Ba$_3$Bi$_2$ThO$_9$ in P3c1, #158, treated as non-magnetic by r²SCAN => computed band gap 1.23 eV
TiNbSi$_4$ in F222, #22 by PW91 => density of states within about 0.4 eV of the Fermi level 0.279 states/eV per atom
TiMoN in I-4m2 by PET-OMAD-S (machine-learned potential) (remark: without LO-TO splitting) => highest zone-center phonon 660 cm-1
cesium lithium molybdate (CsLiMoO$_4$) in R3, #146 by r2SCAN+rVV10 => formation energy -2.34 eV/atom
RbCoO$_2$ in Pnma, #62 by r2SCAN+U => magnetisation 0.00 T, lead of parallel spins over the best other order -339 meV per magnetic atom
Na3LuSb2 in P42/nmc, #137 by r²SCAN => volume 31.3 Å³/atom
Na3As-type sodium phosphide by HSE06 => magnetic moment 0.00 μB/atom
GaAlN$_2$ in R3m, #160 by CHGNet 0.3.0 (machine-learned potential) => lowest optical phonon at the zone centre (negative if imaginary) 146.8 cm⁻¹
MgAuBr in P-3m1 by HSE06 => computed least direct gap 1.05 eV
SmOBr in R-3m by r2SCAN+rVV10 => density 6.18 g/cm³, energy above competing phases 52 meV/atom [measured: SmOBr (P4/nmm): density 6.616 g/cm³]
hexagonal neodymium phosphate by a learned potential, on slabs that it relaxed and DFT didn't => flatness of the equilibrium shape, from slabs that a learned potential relaxed and DFT didn't 1, sphericity of the equilibrium shape, from slabs that a learned potential relaxed and DFT didn't 0.85
beta-osmium tetraphosphide in P-1, #2 by r²SCAN => volume 15.7 Å³/atom
Lu2MgSe4 in Fd-3m, gap: HSE06, wavelength: 589, thickness: 500 by r2SCAN+rVV10 with independent particles and HSE06's gap, where absorption reaches 1 per μm => photon energy at which absorption reaches 1 per μm 3.21 eV
rock-salt zirconium carbide in Fm-3m, #225, uniaxial strain ∥ [110]: +3% by PBE => volume 13.4 Å³/atom [measured: unstrained ZrC (Fm-3m): volume 12.98 Å³/atom (298 K, diffraction)]
SrMg$_2$Sb$_2$ in P-3m1, #164 by PBE => density 4.10 g/cm³, energy above competing phases -163 meV/atom, cohesive energy 2.77 eV/atom [measured: density 4.2 g/cm³ (Al2CaSi2 type, X-ray density)]
α-strontium metatantalate by r²SCAN => density 7.63 g/cm³, energy above competing phases -30 meV/atom, cohesive energy 7.16 eV/atom
B2 LuAu in Pm-3m, #221, +3% biaxial strain parallel to (001), zero out-of-plane strain by r²SCAN (remark: without LO-TO splitting) => highest zone-center phonon 71 cm-1
NaCl-type cadmium telluride by PBE => density of states within about 0.2 eV of the Fermi level 0.450 states/eV per atom, mean Fermi velocity 5.522 10⁵ m/s, energy relative to the zinc blende structure 175.3 meV/atom
CuAl$_2$PN$_4$ in Pmn2$_1$, #31 by HSE06 => computed band gap 3.90 eV
MgIr$_3$B$_4$ in P6$_3$/m, #176 by r2SCAN+rVV10 => formation energy -0.33 eV/atom
RuMo in R-3m, #166 by r²SCAN => lowest optical phonon at the zone centre (negative if imaginary) 106.9 cm⁻¹
hexagonal Laves phase zirconium dialuminide by PBE => formation energy -0.54 eV/atom [measured: formation enthalpy -168.9 kJ/mol (C14 Laves, MgZn2 type (hP12), 298 K, solution calorimetry in liquid Al)]
Ba$_2$NI in P-3m1, #164 by DD-r2SCANH with spin-orbit coupling => computed band gap 2.67 eV
Sr$_2$UN$_3$Cl in P6$_3$/mmc, #194 by r²SCAN => formation energy -1.75 eV/atom
Ba(OH)Cl·2H$_2$O in Amm2, #38 by r2SCAN+rVV10 => formation energy -1.59 eV/atom [measured: BaCl2Ba(OH)2(H2O)4 (phase not stated): formation enthalpy -1.5741 eV/atom (298 K)]
MgNi$_3$N in Pm-3m, #221 by PET-OMat, quasi-harmonic to first order (on a structure that the potential relaxed and DFT didn't) => mean linear thermal expansion at 300 K by a learned potential 9.4 10⁻⁶/K, mean linear thermal expansion from 300 to 1000 K by a learned potential 10.8 10⁻⁶/K, mean Grüneisen parameter at 300 K by a learned potential 1.49, thermal expansion along a at 300 K by a learned potential 9.4 10⁻⁶/K, thermal expansion along b at 300 K by a learned potential 9.4 10⁻⁶/K, thermal expansion along c at 300 K by a learned potential 9.4 10⁻⁶/K
NbVC$_2$ in P-6m2, #187 by optB88-vdW => volume 12.1 Å³/atom
Co$_2$WCl$_7$ in P2/c, #13 by r2SCAN+U+rVV10 => magnetisation 0.27 T
InScN$_2$ in I-42d, #122 by r²SCAN => hole mass (harmonic mean over directions) 1.633 m_e
Co Σ5(310) grain boundary co-doped with B and Hf by PBE => boundary energy -1.21 J/m², work of separation 4.84 J/m², segregation energy of the least bound solute -1.47 eV, boundary expansion 1.20 Å
NbMo(010) slab in Cmmm, #65, film 9.1 angstroms in thickness by PBEsol => work function 4.56 eV
hexagonal close-packed lutetium, P = 2 GPa by r²SCAN (remark: without LO-TO splitting) => highest zone-center phonon 136 cm-1